First-principles data

monoclinic Ca₃Zn₃In (space group C2/m) / r2SCAN / density of states at the Fermi energy 0.64 per eV per atom
orthorhombic Cs₂MnO₄ (cesium manganate) (space group Pnma) / r2SCAN+U / modulus of rigidity (G) 12.2 GPa / Young's modulus 31.6 GPa / Poisson ratio (ν) 0.29 / crystal density 4.32 g cm⁻³ / hydrostatic bulk modulus 25.7 GPa / AU 0.02
cubic SrB₆ (strontium hexaboride) (space group Pm-3m) / HSE06 / calculated energy band gap 0.4 eV [experiment: band gap 1.0 eV (cubic hexaboride (CaB6 type), 20 K, ARPES)]
Bi2CuF11 (space group P-1) / r2SCAN / magnitude of the Cu spin magnetic moment with spin-orbit coupling 0.95 Bohr magnetons / spin contribution to the total magnetic moment with SOC 1.01 μB per formula unit
BaMn2As2 (space group I4/mmm) / r2SCAN and PBEsol+U / frequency of the strongest IR mode 212 cm^-1 / IR intensity of the most intense mode 562 km/mol / total infrared absorption intensity 967 km/mol / frequency of the highest polar LO mode 244 cm^-1
cubic ScRu₂Sb (space group Fm-3m) / r2SCAN / scandium 3d density of states at the Fermi energy per eV per scandium atom 0.005 / ruthenium 4d density of states at the Fermi energy per eV per ruthenium atom 0.076 / antimony 5s density of states at the Fermi energy per eV per antimony atom 0.00 / antimony 5p density of states at the Fermi energy per eV per antimony atom 0.006
zinc selenide/Cd₀.₀₆₂₅Mg₀.₉₃₇₅S heterostructure grown on GaAs(001) / HSE06 with spin–orbit coupling / CBM of Cd₀.₀₆₂₅Mg₀.₉₃₇₅S relative to ZnSe 0.443 eV / VBM of ZnSe relative to Cd₀.₀₆₂₅Mg₀.₉₃₇₅S 1.526 eV / calculated bandgap of ZnSe 2.318 eV / calculated bandgap of Cd₀.₀₆₂₅Mg₀.₉₃₇₅S 4.288 eV
cubic IrSbTe (space group P2₁3), p-type carriers / HSE06 with spin–orbit coupling / maximum S²σ/τ at 300 K 32 ×10¹⁰ W/(m K² s) / maximum S²σ/τ at 600 K 72 ×10¹⁰ W/(m K² s) / maximum S²σ/τ at 900 K 92 ×10¹⁰ W/(m K² s)
monoclinic TiAs₂ (titanium diarsenide) (space group C2/m) / r2SCAN / Ti 3d electron count per atom (filled states) 3.0 / centre of gravity of the occupied Ti 3d states with respect to the Fermi energy -2.29 eV / As 4s electron count per atom (filled states) 1.7 / centre of gravity of the occupied As 4s states with respect to the Fermi energy -11.29 eV / As 4p electron count per atom (filled states) 3.5 / centre of gravity of the occupied As 4p states with respect to the Fermi energy -3.76 eV
trigonal Ce₂AgAuGe₂ (space group P3m1), 1 + 1 superlattice / r2SCAN / largest atomic spin magnetic moment 0.759 Bohr magnetons
monoclinic CaFe₃N₃ (space group P2₁/m) / r2SCAN / net magnetization 0.0 μB per atom
monoclinic K₂BaUI₈ (space group P2/m) / r2SCAN+U / net magnetization 0.2 μB per atom
triclinic SeS₂ (selenium disulfide) (space group P1) / r2SCAN / powder SHG coefficient 12.9 pm/V / largest nonlinear optical coefficient d with fundamental and second harmonic polarised in the same direction 25.9 pm/V / Miller's delta 0.178 pm/V
Fe2Ni3Pt3 (space group Im-3m), (100) surface / r2SCAN / surface energy γ 2.3 J/m^2
monoclinic Hg(NO₃)(OH) (mercury(II) hydroxide nitrate) (space group P2₁/c), fluorine replacing oxygen (F_O), site 4e at 0.11 0.63 0.9, in equilibrium with the phases into which the crystal would decompose / r2SCAN+rVV10 with HSE06 band edges / defect formation energy at the valence band maximum (q = +1) -0.76 eV / defect formation energy at the valence band maximum (q = -1) 4.03 eV
HfO2 (space group Pca21), Mg on Hf's site next to Sr on Hf's site / HSE06 (remark: the host may rearrange around Mg_Hf–Sr_Hf(0)) / metastable (0/1-) level relative to the valence band maximum 1.79 eV / metastable (0/1-) level's depth below the conduction band minimum 4.29 eV
barium hexafluoronickelate(IV) (10-10)/cubic carbon(100) junction / r2SCAN+rVV10 with HSE06 band edges / VBM of BaNiF₆ relative to C -2.21 eV / CBM of BaNiF₆ relative to C -3.53 eV
orthorhombic PdAgCuSe₄ (space group Imma) / PBEsol / DOS within ~0.4 eV of EF 0.610 states/eV per atom
tetragonal K₂AgCaF₆ (space group P4/mmm) / r2SCAN / net magnetization 0.0 μB per atom
monoclinic HgSc₂Se₂Te₂ (space group C2) / PBEsol / minimum optical phonon frequency ω_min at the Γ point (imaginary modes negative) 22.50 cm^-1 / ⟨ε∞⟩ 8.643 / mean long-wavelength refractive index 2.940
tetragonal V₂Sn (space group I4/mmm) / PBEsol+DMFT / largest screened d-shell local moment in the paramagnetic phase 0.234 Bohr magnetons / maximum short-time (τ = 0) d-shell moment 1.928 Bohr magnetons / quasiparticle mass renormalisation 1.356
tetragonal Ac₂HfN₂S₂ (space group I4/mmm), +3% uniaxial strain along [001], other dimensions held / DD-r2SCANH / calculated energy band gap 2.2 eV
KGeO(PO4) (space group Pna21), O vacancy, site 4a at 0.23 0.55 0.69 / r2SCAN with HSE06 band edges / zero-phonon energy for hole capture at a centre of charge 0 2.86 eV / relaxation energy E_rel (hole capture, initial charge 0) 1.82 eV / mean energy of the phonons coupled to hole capture by a centre of charge 0 56 meV / lower limit on the Huang–Rhys factor for hole capture by a center of charge 0 32.5 / crossing-point barrier for nonradiative multiphonon hole capture by the center in charge state 0 0.15 eV / Eem (radiative h⁺ capture, initial charge 0) 1.04 eV
tetragonal HfCo₂Zn (space group P4/mmm) / r2SCAN / average volume per atom 14 Å³ per atom
orthorhombic Rb₂Pt(CN)₄ (rubidium tetracyanoplatinate) (space group Imma), (001) face, outermost layer 2 N, subsurface half a layer of Rb and 2 C, from the bulk band edges / HSE06 / surface EA 3.5 eV
tetragonal In₄Sn₅ (space group I4/mmm), neutral indium vacancy defect (Vac_In), 27-atom cell, In-rich / r2SCAN / E_f 0.2 eV
AgInTe2 (space group Pna21), holes / r2SCAN with spin–orbit coupling (remark: The undoped crystal's own electrons and holes change the coefficient by 10 μV/K or more up to 10¹⁸ per cm³ at 600 K and up to 10¹⁹ at 900 K, and the second set's often at heavier doping and lower temperature too. Those values, of which some even have their sign reversed, hang on the gap, and on giving electrons and holes the same relaxation time. r2SCAN usually makes a gap too narrow. HSE06 gives these bands a gap of 0.85 eV) / absolute Seebeck coefficient S(T = 900 K) at doping level N = 1e+18 cm⁻³ -56 uV/K / absolute Seebeck coefficient S(T = 900 K) at doping level N = 1e+19 cm⁻³ 380 uV/K / absolute Seebeck coefficient S(T = 900 K) at doping level N = 1e+20 cm⁻³ 226 uV/K / absolute Seebeck coefficient S(T = 900 K) at doping level N = 1e+21 cm⁻³ 74 uV/K
cubic Hf₃ZrO (space group Pm-3m) / LDA / DOS within ~0.2 eV of EF 0.660 states/eV per atom
Zn2FeCr3O8 (space group R-3m), at 300 K / r2SCAN+U / 50% thermal conductivity accumulation frequency at 100 nm grain size 110 cm^-1 / 90% thermal conductivity accumulation frequency at 100 nm grain size 258 cm^-1
monoclinic Ba₂P₆O₁₇ (space group P2₁/c) / r2SCAN / electron effective mass mn* (density of states) 0.58 m0 / conduction band effective density of states Nc at 300 K 1.1e+19 per cm³ / CB1–CB2 separation 0.25 eV / effective mass of a hole (m*h) 34 m0 / m*_DOS,h 18 m0 / effective density of states at the valence band edge at 300 K 1.9e+21 per cm³
tetragonal SrCoSi (space group P4/nmm) / r2SCAN / intraband plasma frequency Ωp 3.3 eV / rms Fermi velocity √⟨v_F²⟩ 0.46 ×10⁶ m/s / ħω_ln 20 meV / root-mean-square phonon energy ħω_2 weighted by electron–phonon coupling 26 meV / λ⟨ω²⟩ 120 meV² / λ-weighted median phonon energy 19 meV
Be(OH)2 (space group P212121), at 300 K / r2SCAN / median group velocity vg of the heat carriers 4.0 km/s